First-principles data

La2YIn9 (P4/mmm, No. 123) by r2SCAN → formation energy from the elements -0.57 eV atom⁻¹
RbKLiAlH6 (R-3m, No. 166) by r2SCAN → formation energy from the elements -0.36 eV atom⁻¹
SrMg2Hf2O7 (I4/mmm, No. 139) by r2SCAN (remark: doubtful: two programs disagree under PBEsol) → formation energy from the elements -3.39 eV atom⁻¹
Ba3ThSe7 (Imm2, No. 44) by PBEsol → formation energy from the elements -1.66 eV atom⁻¹
Hg4Zr11N10 (P-3m1, No. 164) by PBEsol → formation energy from the elements -1.58 eV atom⁻¹
SrAg2Au (R3m) by rMS-RPBEl → formation energy from the elements -0.34 eV atom⁻¹
quaternary Heusler MnFeCoSi by r2SCAN → formation energy from the elements -0.31 eV atom⁻¹
zirconium monophosphide (Fm-3m, No. 225) by r2SCAN → formation energy from the elements -1.51 eV atom⁻¹
silver indium telluride (I-42d, No. 122) by PBE0 → formation energy from the elements -0.43 eV atom⁻¹; vs measured: formation enthalpy -115.1 kJ/mol (powder, 298 K, solid-state EMF at 420-489 K)
natalyite (NaVSi2O6) by revPBE → formation energy from the elements -2.37 eV atom⁻¹
NaIn(TeO3)2 (Pbca, No. 61) by optB86b-vdW → formation energy from the elements -1.44 eV atom⁻¹
LiLaNp2O8 (Cmmm) by r2SCAN → formation energy from the elements -3.07 eV atom⁻¹
ScMoO4 (Pbcn, No. 60) by r2SCAN+U → formation energy from the elements -2.79 eV atom⁻¹
Bi2GeS (I-42d, No. 122) by SG4 (remark: doubtful: it relaxed to a cell whose proportions differ from the given one's by over 8%) → formation energy from the elements 0.26 eV atom⁻¹
Fe4MnCoPt4Ni2 (P4mm, No. 99), m/n superlattice, m = 1, n = 1 by HSE06 (remark: doubtful: it includes the strain energy of another functional's geometry) → formation energy from the elements -0.37 eV atom⁻¹
K2AuTlO (P2_1/m, No. 11) by r2SCAN+rVV10 → formation energy from the elements -0.70 eV atom⁻¹